DFT results

Compound; Symmetry; System; Theory; Remark; Result; observed
NdScSi; I4/mmm; -; DFT (r2SCAN); -; "plasma frequency 2.22 eV; rms Fermi velocity 2.94 ×10⁵ m/s; resistivity times mean free path 31.9 ×10⁻¹⁶ Ω m²; lowest plasma frequency 1.58 eV; highest plasma frequency 2.48 eV; resistivity times mean free path along best axis 25.4 ×10⁻¹⁶ Ω m²"; -
La2Cu4As3; I-4m2, #119; -; r²SCAN+SOC; -; density of states within about 0.4 eV of the Fermi level 0.450 states/eV per atom; -
K2LiNpS4; P2/m, #10; -; DFT (r2SCAN); -; band centre from the valence band top (filled shells, S 3p) -1.85 eV; -
CaBiO2I; Cmcm, #63; -; DFT (r2SCAN); -; "electron mass (along c) 0.40 m_e; electron mass (along a) 0.47 m_e; electron mass (along b) 3.5 m_e"; -
rutile MnF2; P42/mnm; -; DFT (r2SCAN); -; volume 13.0 Å³ per atom; volume = 13.10 Å³/atom (diffraction)
(10-10)-oriented Y3AuAl3Si2 surface; P-62m, #189; 6.0 Å thick film; SevenNet-l3i5 (machine-learned potential); -; surface energy 1.18 J/m²; -
cubic Sc2O3; Ia-3; electrons; HSE06 with spin–orbit coupling; -; "highest power factor over relaxation time (300 K) 4.2 ×10¹⁰ W/(m K² s); highest power factor over relaxation time (600 K) 12 ×10¹⁰ W/(m K² s); highest power factor over relaxation time (900 K) 18 ×10¹⁰ W/(m K² s)"; -
Sc6Pd5Ge; Immm, #71; -; DFT (r2SCAN); -; "electrons per atom (filled shells, Ge 4p) 3.4; band centre from the Fermi level (filled shells, Ge 4p) -2.85 eV"; -
Rb3Sc3HfSe8; R-3m, #166; T = 300 K; r²SCAN+rVV10; -; "median free path (heat carriers) 23 nm; median speed (heat carriers) 2.1 km/s; median lifetime (heat carriers) 10 ps"; -
Ba4Ru3O10; Cmce, #64; -; RPBE; in its own antiferromagnetic order; net moment 0.00 μB per atom; -
Sr3Sc2O5Se; P4/mmm, #123; -; hybrid DFT (HSE06); -; computed band gap 4.23 eV; -
NbNiS2; P21/c, #14; -; r²SCAN+rVV10; -; "reflectance (450 nm) 40 %; reflectance (550 nm) 38 %; reflectance (633 nm) 40 %; reflectance (650 nm) 40 %"; -
amorphous Hf84Mg16 oxide; -; -; r²SCAN+rVV10; a learned potential made the glass; density 8.86 g/cm³; -
DyCr2Ge2; I4/mmm; -; DFT (r2SCAN); -; "plasma frequency 3.17 eV; rms Fermi velocity 4.03 ×10⁵ m/s; resistivity times mean free path 21.4 ×10⁻¹⁶ Ω m²; lowest plasma frequency 2.74 eV; highest plasma frequency 3.37 eV; resistivity times mean free path along best axis 19.7 ×10⁻¹⁶ Ω m²"; -
V25O32; P1, #1; -; r²SCAN+U; -; hole mass (along [01−1]) 18 m_e; -
MnAu; P4/mmm, #123; -; DFT (r2SCAN); -; "permittivity at 633 nm (ε1) -1.2; permittivity at 633 nm (ε2) 12"; -
(10-10)-oriented AlGeO3 surface; P-31m, #162; AlO2-terminated, with Ge2O2 beneath, from the bulk band edges; DFT (r2SCAN); -; surface ionization energy 6.94 eV; -
CuSe2(010)/SnO2(101) Schottky contact; -; -; r²SCAN+rVV10 with HSE06 band edges; this method failed a lab check: a barrier's change between two metals on one substrate; "electron barrier 0.0748 eV; hole barrier 2.78 eV"; -
Nb2VO6; P42/mnm; -; r²SCAN+U; -; "nearest neighbours (Nb–O) 1.98 Å; nearest neighbours (V–O) 2.10 Å"; -
(001)-oriented Sc3ZrTiN5 surface; I4mm, #107; -; DFT (PBEsol); -; surface energy 1.38 J/m²; -
TlCrH2Cl8; P-1, #2; -; r²SCAN+U+rVV10; -; "mean Bader basin volume (Tl) 17.9 Å³; mean Bader basin volume (Cr) 9.1 Å³; mean Bader basin volume (H) 2.6 Å³; mean Bader basin volume (Cl) 29.5 Å³"; -
(101)-oriented CuRhSiS4 surface; Imma, #74; Cu-terminated, with 3 S beneath, from the bulk band edges; hybrid DFT (HSE06); -; surface electron affinity 4.72 eV; -
Sc3PtSi3; Pnma; -; DFT (r2SCAN); -; energy of formation -1.06 eV per atom; -
MgZnS2; Pmc21, #26; -; DFT (r2SCAN); -; "largest longitudinal e 0.39 C/m²; largest longitudinal d 5.6 pC/N; largest shear d 8.5 pC/N; size of hydrostatic d 0.2 pC/N; largest longitudinal g 79.0 mV m/N; largest thickness coupling k2 1.9 %"; -
Ta4Nb2C3As3; C2/c, #15; -; DFT (r2SCAN); -; "electrons per atom (filled shells, Ta 5d) 3.9; band centre from the Fermi level (filled shells, Ta 5d) -4.15 eV; electrons per atom (filled shells, Nb 4d) 4.2; band centre from the Fermi level (filled shells, Nb 4d) -3.84 eV; electrons per atom (filled shells, C 2p) 3.3; band centre from the Fermi level (filled shells, C 2p) -5.14 eV"; -
InSbO3; Pnma, #62; -; r²SCAN+rVV10; -; "density 7.10 g/cm³; energy above competing phases 107 meV/atom; cohesive energy 4.37 eV/atom"; -
Sr3FeN3; Cmcm, #63; -; r²SCAN shifted to the HSE06 gap; -; "computed onset above band gap 0.03 eV; onset of direct absorption at 10 per μm 1.70 eV; direct absorption at 589 nm 12 per μm; efficiency of an ideal solar cell 0.5 μm thick by direct absorption 32.7 %"; -
CuMgMn3O8; Cm, #8; -; r²SCAN+U and HSE06; signs depend on the cell's orientation; "piezoelectric strain coefficient (d31) 1.8 pC/N; piezoelectric strain coefficient (d32) 0.0 pC/N; piezoelectric strain coefficient (d33) -2.9 pC/N; piezoelectric strain coefficient (d35) 2.1 pC/N"; -
MnMo3Sb4O4F36; P1, #1; -; r²SCAN+U+rVV10; -; computed band gap 1.41 eV; -
Li2Mg3Al2Te2Se5; P-3m1, #164; -; r²SCAN+rVV10; -; volume 23.7 Å³ per atom; -
Cs3Cd2Br3Cl4; Immm, #71; -; r²SCAN+rVV10; -; "field gradient Vzz (Cd) -2.09 ×10²¹ V/m²; field gradient's asymmetry (Cd) 0.48"; -
GaNbO4; C2/m, #12; -; DFT (r2SCAN); without LO-TO splitting; top optical phonon 919 cm⁻¹; -